Calculated properties

We ran r2SCAN+rVV10 on Ga<sub>8</sub>O<sub>11</sub>F<sub>2</sub> [C2/m] and found that its volume is 10.6 Å³ per atom.
When BaPd<sub>4</sub>Sb<sub>4</sub> (barium palladium antimonide) [Cmcm] is calculated with r²SCAN, the density is 8.15 g/cm³, the energy above competing phases is 122 meV/atom, the cohesive energy is 3.73 eV/atom and the states at Fermi level is 0.42 per eV per atom.
We ran r2SCAN with HSE06 band edges on interstitial Sb in Li3SbO4 [P2/c] (remark: further charges may be stable) and found that its transition level above valence band (+5/+3) is 2.10 eV and its transition level below conduction band (+5/+3) is 3.05 eV.
We ran r2SCAN+rVV10 on Ca2Au2Hg [P4/mbm] and found that its shear modulus is 17 GPa and its Young's modulus is 46 GPa.
When TiRu<sub>3</sub>P<sub>2</sub> (titanium ruthenium phosphide) [Pmc2<sub>1</sub>] is calculated with r²SCAN, the permittivity at 633 nm (ε1) is 9.4 and the permittivity at 633 nm (ε2) is 35.
When RbYO<sub>2</sub> (rubidium yttrium oxide) [P6<sub>3</sub>/mmc] (10 GPa) is calculated with GGA-PBEsol, the volume is 15.2 Å³ per atom.
We ran HSE on C<sub>22</sub>H<sub>30</sub>NiS<sub>4</sub> [P-1] and found that its calculated band gap is 3.03 eV.
We ran r²SCAN on the Y-Ru-Zn compound Y<sub>2</sub>RuZn [P4/mmm] and found that its interband ε2 (3 eV) is 12 and its interband ε2 (5 eV) is 9.0.
When Dy2MnPdO6 [P21/c] (temperature: 300) is calculated with Boltzmann equation in PET-OMat, on a structure that the potential relaxed and DFT didn't, the mean width of the phonons, as a share of their frequency, at 300 K by the Boltzmann equation in a learned potential is 3.90 %, the share of the lattice thermal conductivity that is tunnelling between modes at 300 K by the Boltzmann equation in a learned potential is 20.00 %, the share of the heat-carrying phonons' scattering that is by four-phonon collisions at 300 K by the Boltzmann equation in a learned potential is 15.0 % and the free path beyond which half of the heat is carried at 300 K by the Boltzmann equation in a learned potential is 21.6 nm.
We ran TASK on Ga<sub>3</sub>Al<sub>2</sub>N<sub>2</sub>Sb<sub>3</sub> [Cm] (cell parameters taken from Ga<sub>3</sub>Al<sub>2</sub>N<sub>2</sub>As<sub>3</sub>) and found that its density of states within about 0.2 eV of the Fermi level is 0.051 states/eV per atom.
When holes in Sr2AgCuSe2F2 [P-4m2] is calculated with r2SCAN+SOC, the Seebeck coefficient at 600 K (doping 1e+18 per cm³) is 686 μV/K, the Seebeck coefficient at 600 K (doping 1e+19 per cm³) is 488 μV/K, the Seebeck coefficient at 600 K (doping 1e+20 per cm³) is 294 μV/K and the Seebeck coefficient at 600 K (doping 1e+21 per cm³) is 119 μV/K.
When C<sub>15</sub>H<sub>15</sub>FN<sub>2</sub>O<sub>3</sub> [P-1] is calculated with r2SCAN+rVV10, the electrons per atom (filled shells, C 2p) is 2.7, the band centre from the valence band top (filled shells, C 2p) is -4.42 eV, the electrons per atom (filled shells, H 1s) is 0.7, the band centre from the valence band top (filled shells, H 1s) is -4.61 eV, the electrons per atom (filled shells, O 2p) is 4.6 and the band centre from the valence band top (filled shells, O 2p) is -3.00 eV.
When vacancy-ordered double perovskite cesium hexachloroplatinate is calculated with r2SCAN+rVV10, the energy above hull is 0.0 meV/atom, the cohesive energy is 3.32 eV/atom, the density is 4.30 g/cm³ and the formation energy with spin-orbit coupling is -1.598 eV/atom. When it is measured, the density is 4.197 g/cm³.
When LiSc<sub>4</sub>O<sub>5</sub> (lithium scandium oxide) [I4/m] is calculated with r2SCAN+rVV10, the magnetic moment is 0.00 μB per atom.
When MgBe<sub>4</sub>O<sub>5</sub> (magnesium beryllium oxide) [I-4] is calculated with a hybrid's calculation of manganese's light (HSE06 ΔSCF on r2SCAN+U's structure, scaled to measurement), the energy of Mn²⁺'s emission is 2.27 eV.
When Sr<sub>2</sub>Rh<sub>3</sub>As<sub>2</sub> (strontium rhodium arsenide) [C2/m] is calculated with r²SCAN, the formation energy is -0.73 eV per atom.
We ran HSE12s on L21 Fe<sub>2</sub>MnGa [Fm-3m] (remark: not the ground state) and found that its density of states within about 0.2 eV of the Fermi level is 0.497 states/eV per atom, its spin polarisation near the Fermi level is -66.03 % and its largest spin moment on one atom is 4.311 μB.
When CuZnPdO<sub>4</sub> (copper zinc palladium oxide) [Imma] is calculated with r²SCAN, the volume is 10.9 Å³ per atom.
When AcPtAl<sub>2</sub>Ge (actinium platinum aluminum germanide) [I4mm] is calculated with r²SCAN, the interband ε2 (0.5 eV) is 26, the interband ε2 (0.75 eV) is 38, the interband ε2 (1 eV) is 32, the interband ε2 (1.25 eV) is 30, the interband ε2 (1.5 eV) is 20 and the interband ε2 (2 eV) is 22.
When Ce<sub>2</sub>AgBr<sub>8</sub> (cerium silver bromide) [C2/m] is calculated with HSE, the sizes of the largest moments within atomic spheres (Ce) is 0.98 μB, the sizes of the largest moments within atomic spheres (Br) is 0.27 μB and the sizes of the largest moments within atomic spheres (Ag) is 0.27 μB.
We ran GGA-PBEsol on BaInO<sub>3</sub> (barium indium oxide) [Pm-3m] and found that its density of states within about 0.4 eV of the Fermi level is 0.880 states/eV per atom.
When p-type carriers in Na<sub>3</sub>AlAs<sub>2</sub> (sodium aluminum arsenide) [Ibam] is calculated with HSE06+SOC, the Seebeck coefficient at 300 K (doping 1e+18 per cm³) is 642 μV/K, the Seebeck coefficient at 300 K (doping 1e+19 per cm³) is 444 μV/K, the Seebeck coefficient at 300 K (doping 1e+20 per cm³) is 255 μV/K and the Seebeck coefficient at 300 K (doping 1e+21 per cm³) is 93 μV/K.
When Ca<sub>2</sub>RuO<sub>4</sub> (calcium ruthenium oxide) [I4/mmm] is calculated with r²SCAN, the magnetic moment is 0.29 μB per atom.
When the La-Y-In compound La<sub>2</sub>YIn [P4/mmm] is calculated with r²SCAN, the shear modulus is 29.1 GPa, the Young's modulus is 71.0 GPa, the Poisson ratio is 0.22, the density is 6.39 g/cm³, the hydrostatic bulk modulus is 42.0 GPa and the universal anisotropy index is 0.26.
When the Mn-V-Ga compound Mn<sub>2</sub>VGa [Fm-3m] is calculated with r²SCAN, the shear modulus is 67 GPa and the Young's modulus is 165 GPa.
When IrB (iridium boride) [P6<sub>3</sub>/mmc] is calculated with r²SCAN, the unscreened plasma energy of free electrons is 4.79 eV, the least unscreened plasma energy over polarisations is 4.58 eV, the lowest plasmon is 23.63 eV, the sunlight absorbed by an opaque piece is 48 %, the daylight through a 10 nm film is 28 % and the width of hyperbolic range is 0.00 eV.
When Ca<sub>3</sub>Y<sub>2</sub>ScSe<sub>6</sub> (calcium yttrium scandium selenide) [C2/m] is calculated with r²SCAN, the wavelength (dip in reflectance) is 530 nm and the reflectance (dip in reflectance) is 6 %.
We ran r2SCAN+U on K<sub>2</sub>NpCl<sub>6</sub> (potassium neptunium chloride) [C2/m] and found that its site moments (Np) is 2.87 μB.
We ran r²SCAN on Ti<sub>2</sub>FeB<sub>2</sub> (titanium iron boride) [P4/mbm] and found that its electrons per atom (filled shells, Ti 3d) is 2.8, its band centre from the Fermi level (filled shells, Ti 3d) is -2.39 eV, its electrons per atom (filled shells, Fe 3d) is 6.8, its band centre from the Fermi level (filled shells, Fe 3d) is -1.94 eV, its electrons per atom (filled shells, B 2p) is 2.7 and its band centre from the Fermi level (filled shells, B 2p) is -3.31 eV.
When the Nb-Mn-Pt compound Nb<sub>2</sub>Mn<sub>3</sub>Pt [P6<sub>3</sub>/mmc] is calculated with PET-OMat-S (machine-learned potential), the volume is 14.0 Å³ per atom.
When AgCu2RuF8 [P-1] is calculated with r2SCAN shifted to the HSE06 gap, the refractive index at long wavelengths is 2.15, the electronic permittivity is 4.63, the refractive index at 589 nm is 3.51, the birefringence at long wavelengths is 0.612, the birefringence at 589 nm is 2.447 and the onset of direct absorption at 1 per μm is 2.06 eV.
We ran r2SCAN+rVV10 on a-IGZO (Ga:In:Zn = 36:32:32) (remark: a learned potential made the glass) and found that its harmonic heat capacity (100 K) is 0.199 J/(g K), its harmonic heat capacity (150 K) is 0.286 J/(g K), its harmonic heat capacity (200 K) is 0.352 J/(g K), its harmonic heat capacity (250 K) is 0.401 J/(g K), its harmonic heat capacity (300 K) is 0.436 J/(g K) and its harmonic heat capacity (400 K) is 0.481 J/(g K).